At the HSE06 level, KFeCr2O9 (P21/m, monoclinic) shows a theoretical band-gap energy of 1.43 eV.
According to r²SCAN+rVV10 with HSE06 band edges, the GeSb2Te4 (0001)/cubic LaAlO3 (110) interface has a barrier height for holes going from the film to the substrate of 2.57 eV.
According to r2SCAN, Pt6YB2 (P6/mmm, hexagonal) has an interband ε2 at 3 eV of 11 and an interband ε2 at 5 eV of 8.1.
At the r2SCAN level, InZn8Au6 (R-3, rhombohedral) shows an intensity reflection coefficient at 450 nm of 62 %, an intensity reflection coefficient at 550 nm of 63 %, an intensity reflection coefficient at 633 nm of 69 % and an intensity reflection coefficient at 650 nm of 69 %.
According to r2SCAN, BaGa2B2O7 (Cmcm) (at 600 K) has a 3rd-order/2nd-order force ratio in percent for thermal displacements with classical statistics of 21, a % of heat-carrying phonon scattering from 4ph processes of 22 and a percent of lattice heat conduction due to interband phonon tunneling of 22.
At the PBEsol+DMFT at 600 K with J = 0 eV and a fixed double counting, paramagnetic level, ReTaTi4 (C2/m, monoclinic) (j: 0.0, double counting: fixed, bands: pbesol, kelvin: 600) shows a theoretical paramagnetic-phase band gap from dynamical mean-field theory of 0.0 eV, a ratio of the DMFT effective mass to the band mass of 1.10, a Sommerfeld coefficient γ per formula unit from DMFT of 16.2 mJ/(mol K²), a DMFT long-time local moment along one axis in the paramagnetic state, maximum over sites of 0.10 μB and a largest instantaneous local magnetic moment along one axis from DMFT of 1.49 μB.
At the r²SCAN+rVV10 level, TaIn2TlCl8 (P-1, triclinic) shows a main component Vzz of the EFG tensor at Ta of -12.2 ×10²¹ V/m², a ηQ(Ta) of 0.53, a magnitude of CQ(Ta) of 934 MHz and a Ta NQR frequency ν_NQR (highest line) of 194 MHz.
According to r2SCAN, La3MgIn (C2/m) has a lanthanum 5d density of states at the Fermi energy per eV per lanthanum atom of 0.85, a lanthanum 4f density of states at the Fermi energy per eV per lanthanum atom of 0.093, an indium 5s density of states at the Fermi energy per eV per indium atom of 0.027 and an indium 5p density of states at the Fermi energy per eV per indium atom of 0.40.
At the HSE06 with spin–orbit coupling level, electron transport in Ca5Si3 (I4/mcm, tetragonal) shows a Seebeck coefficient S at T = 900 K and doping concentration 1e+18 cm⁻³ of -28 μV K⁻¹, a Seebeck coefficient S at T = 900 K and doping concentration 1e+19 cm⁻³ of -29 μV K⁻¹, a Seebeck coefficient S at T = 900 K and doping concentration 1e+20 cm⁻³ of -38 μV K⁻¹ and a Seebeck coefficient S at T = 900 K and doping concentration 1e+21 cm⁻³ of -59 μV K⁻¹.
According to r2SCAN, Zn2Au8Ge (Cm, monoclinic) has a DOS at EF with SOC of 0.26 per eV per atom.
At the r²SCAN+rVV10 with HSE06 band edges level, Te on As's site in Ba2Sr3As4 (P21/c) (site 4e at 0.4 0.53 0.68, in the growth that favours it most) (remark: further charges may be stable) shows a formation energy (charge +1, Fermi level at VBM) of -0.28 eV.
At the r²SCAN+rVV10 with HSE06 band edges level, MgI2 on GaGeTe (remark: this method failed a lab check: barrier for holes) shows a barrier height for holes going from the bottom layer to the top layer of 1.48 eV.
At the r2SCAN level, Pt4RhTi (C2/m, monoclinic) shows an elastic stiffness C46 of -28.4 GPa.
At the r2SCAN level, Sc2Ru2In (Immm) shows a main component Vzz of the EFG tensor at Sc of -2.57 ×10²¹ V/m², a ηQ(Sc) of 0.06, a magnitude of CQ(Sc) of 13.7 MHz, a Sc NQR frequency ν_NQR (highest line) of 2.93 MHz, a main component Vzz of the EFG tensor at Ru of -2.16 ×10²¹ V/m² and a ηQ(Ru) of 0.09.
At the r2SCAN level, Co2Si3 (P-3m1) shows a nearest-neighbour bond length d(Co–Si) of 2.25 Å.
At the r2SCAN level, Sn2Pd4Mg (R-3m, rhombohedral) shows a ρλ along the worst axis of 11.5 ×10⁻¹⁶ Ω m².
According to r²SCAN+U, Li3NiAsO7C (P21/m, monoclinic) has a hull distance of 61 meV/atom and a ρ of 3.42 g/cm³.
According to r2SCAN, MoSi (P4/nmm, tetragonal) has a molybdenum 4d density of states at the Fermi energy per eV per molybdenum atom of 0.48 and a silicon 3p density of states at the Fermi energy per eV per silicon atom of 0.076.
According to r²SCAN+rVV10, SrNaP (P-62m, hexagonal) (temp. 600 K) has a lattice contribution to the thermal conductivity along a within one grain of size 100 nm of 1.3 W m-1 K-1, a lattice contribution to the thermal conductivity along b within one grain of size 100 nm of 1.3 W m-1 K-1 and a lattice thermal conductivity along the c axis within a single 100 nm grain of 1.6 W m-1 K-1.
According to HSE06, PuMnCeO6 (P42nm, tetragonal) has a max. abs. magnetic moment per Mn atom (within atomic spheres) of 3.38 μB, a max. abs. magnetic moment per Pu atom (within atomic spheres) of 2.88 μB and a max. abs. magnetic moment per O atom (within atomic spheres) of 0.12 μB.
At the Stillinger-Weber (force field) level, Hg3ZnTe4 (Amm2, orthorhombic) shows a lowest Γ-point phonon frequency excluding acoustic modes (imaginary reported as negative) of 39.62 cm^-1.
At the r2SCAN level, CaPtSn4 (P21/m) shows an interband ε2 at 3 eV of 13 and an interband ε2 at 5 eV of 6.2.
According to r²SCAN+D3(BJ)-ATM, the (101) surface of Cu2ZnI4 (I-42m) (10.6 Å film) has a conduction band minimum below the vacuum level of 2.86 eV.
In experiments on CuSeO4 (Pnma), the Néel temperature is 34 K (on a powder). At the r2SCAN level, CuSeO4 (P21/m) shows a Néel temperature TN of 55 K, a molecular-field ordering temperature of 72 K, a θCW of -44 K, an energy width of the spin-wave spectrum of 45 meV, a fastest spin-wave speed of 17 km/s and a minimum spin-wave velocity of 8.8 km/s.